Q: What does r²SCAN+U give for monoclinic MgFe₃O₂(PO₄)₂ (No. 5)?
A: The ρ_calc is 3.86 g/cm^3 and the signed distance to the hull of all other phases (positive above) is 17 meV per atom.

Task: estimate the r²SCAN, of the electrons alone, at long wavelengths result for monoclinic Rb₃LuF₆ (No. 15).
Answer: refraction index 1.438 and birefringence Δn 0.008

Q: What does r²SCAN+rVV10 give for Ruddlesden-Popper K₃Zn₂F₇?
A: The ρ_calc is 3.72 g/cm^3, the signed distance to the hull of all other phases (positive above) is -1 meV per atom and the crystal binding energy relative to isolated atoms is 3.93 eV/atom.

Q: What does DFT-r2SCAN give for K2MgZrO4 (C2/m) (remark: without LO-TO splitting)?
A: The maximum zone-center phonon frequency (no LO-TO splitting) is 609 cm^-1.

Task: estimate the diffusion Monte Carlo on cohesion (with LDA's fixed nodes) result for boron subarsenide (B₆As).
Answer: atomisation energy per atom calculated with diffusion QMC 5.80 eV/atom

Task: estimate the PBE linear response result for orthorhombic LuMnCo₄ (No. 65) (transition: Curie).
Answer: θCW (linear response) 1077 K, magnon bandwidth from linear-response theory 691 meV and spin stiffness D from linear-response theory 323 meV Å²

Q: What does r²SCAN+rVV10 give for BeAl2O4 (Fd-3m)?
A: The mean atomic volume is 8.1 Å^3/atom.
In experiments on BeAl2O4 (Pnma), the volume is 8.14 Å³/atom (diffraction).

Task: estimate the DFT-PBEsol result for monoclinic ordered Al₀.₂₅In₀.₇₅N (No. 8).
Answer: ρ_calc 6.283 g/cm^3, nearest-neighbor distance averaged over all atoms 2.021 Å, unit cell dimension a 12.59 Å, b lattice parameter 3.418 Å, unit-cell parameter c 5.939 Å and β (conventional cell) 117.8 °

Q: What does DFT-r2SCAN give for Ta2Si (I4/mcm)?
A: The mean atomic volume is 16.0 Å^3/atom.

Task: estimate the SevenNet-0 (machine-learned potential) result for tetragonal HfV₃N₄ (No. 123).
Answer: lowest q = 0 optical phonon frequency ν_opt (minus sign if imaginary) -216.2 cm^-1

Task: estimate the DFT-r2SCAN result for orthorhombic SiAs (No. 38).
Answer: ρ_calc 3.30 g/cm^3, signed distance to the hull of all other phases (positive above) 18 meV per atom and crystal binding energy relative to isolated atoms 3.88 eV/atom
Experimentally, SiAs (C2/m) has a density of 3.76 g/cm³.

Q: What does DFT-r2SCAN give for tetragonal AcC₂ (No. 139)?
A: The mean atomic volume is 19.0 Å^3/atom.

Task: estimate the DFT-r2SCAN result for orthorhombic Ti₃CoB₂ (No. 38).
Answer: mean atomic volume 11.6 Å^3/atom

Task: estimate the r²SCAN+U result for Sr4Fe3MoO12 (P4/mmm).
Answer: ΔEf -2.45 eV/atom

Task: estimate the DFT-r2SCAN result for L21 ScPt₂In.
Answer: ρ_calc 13.01 g/cm^3, signed distance to the hull of all other phases (positive above) 12 meV per atom, crystal binding energy relative to isolated atoms 5.46 eV/atom and DOS(EF) 0.43 per eV per atom

Q: What does DFT-r2SCAN give for rhombohedral ordered SrSe₀.₅S₀.₅ (No. 166)?
A: The ε∞ (r2SCAN) is 4.52.

Q: What does DFT-PBE give for AgAu (P3m1) (remark: doubtful)?
A: The ⟨vF⟩ is 13.20 10⁵ m/s.

Q: What does HSE06@PBE give for WTeO6 (P4/mmm)?
A: The computed direct band gap is 2.921 eV.

Q: What does DFT (LDA) give for tetragonal In₂AlP₃ (No. 119)?
A: The computed VBM–CBM gap is 1.31 eV.

Q: What does DFT-r2SCAN give for hexagonal HfN (No. 194)?
A: The average DOS within approximately ±0.2 eV of the Fermi level is 0.250 states/eV per atom.

Q: What does DFT-r2SCAN give for elpasolite Rb₂NaYbF₆?
A: The ρ_calc is 4.73 g/cm^3 and the crystal binding energy relative to isolated atoms is 4.46 eV/atom.

Task: estimate the PET-OMAD-S (machine-learned potential) result for cubic HfOS (No. 198).
Answer: mean atomic volume 14.9 Å^3/atom

Q: What does DFT-r2SCAN give for YThCTe (R3m)?
A: The net spin moment is 0.00 μB/atom.

Task: estimate the DFT-r2SCAN result for Zn4TeS3 (I-42m).
Answer: ΔEf -0.84 eV/atom

Task: estimate the PBEsol with the coupling to phonons result for orthorhombic Ra₂PtAu (No. 38).
Answer: linear specific heat coefficient 5.53 mJ/(mol K²)

Q: What does DFT-PBE give for CeW2B6 (Immm)?
A: The ρ_calc is 10.03 g/cm^3, the signed distance to the hull of all other phases (positive above) is 6 meV per atom, the crystal binding energy relative to isolated atoms is 7.02 eV/atom and the DOS(EF) is 0.26 per eV per atom.

Q: What does DFT-PBE give for orthorhombic WMoIrPt (No. 25)?
A: The mean atomic volume is 15.2 Å^3/atom.

Task: estimate the DFT-r2SCAN result for tetragonal Cu₃S₂ (No. 115).
Answer: ρ_calc 5.44 g/cm^3, signed distance to the hull of all other phases (positive above) 33 meV per atom, crystal binding energy relative to isolated atoms 3.75 eV/atom and DOS(EF) 0.56 per eV per atom

Task: estimate the DFT-r2SCAN result for orthorhombic TlBa₂BiTe₄ (No. 65).
Answer: ρ_calc 6.14 g/cm^3

Task: estimate the DFT-PBEsol result for CsCl-type CaHg (Pm-3m) (remark: without LO-TO splitting).
Answer: maximum zone-center phonon frequency (no LO-TO splitting) 133 cm^-1

Task: estimate the DFT-r2SCAN result for tetragonal SrIn₄ (No. 139).
Answer: ρ_calc 6.212 g/cm^3, nearest-neighbor distance averaged over all atoms 3.043 Å, unit cell dimension a 4.910 Å, unit-cell parameter c 12.13 Å and average distance from the In site to the atoms in its nearest-neighbour shell 2.934 Å

Task: estimate the DFT-HSE06 result for KCuO (Cmcm).
Answer: computed smallest direct band-gap energy Eg,dir 2.56 eV, ρ_calc 2.98 g/cm^3 and signed distance to the hull of all other phases (positive above) 17 meV per atom
In experiments on KCuO (KAgO type, I-4m2), the density is 3.32 g/cm³ (X-ray density).